Computed values

Sr₃Mn₄Rh₂As₆ in I4/mmm, No. 139 by r2SCAN meta-GGA => enthalpy of formation -0.91 eV/atom
orthorhombic SiAs2 in Pbam by r2SCAN+rVV10 => enthalpy of formation -0.10 eV/atom; vs measured: formation enthalpy = -11.1 kJ/mol (298 K, direct synthesis drop calorimetry)
GeSb₂S₄ in R3̄m, No. 166 by DFT-LDA (remark: doubtful: it includes the strain energy of another functional's geometry) => enthalpy of formation -0.15 eV/atom
EuTiTaO₆ in P312, No. 149 by r2SCAN meta-GGA => enthalpy of formation -3.25 eV/atom
Ba2HfReO6 in P4/mmm by r2SCAN meta-GGA => enthalpy of formation -2.94 eV/atom
LiCuP in I4/mmm, No. 139 by GGA-PBEsol => enthalpy of formation -0.30 eV/atom
CaZn₄Al in Cmmm, No. 65 by r2SCAN meta-GGA => enthalpy of formation -0.27 eV/atom
Zr₂VB₆ in R3̄m, No. 166 by GGA-PBE => enthalpy of formation -0.85 eV/atom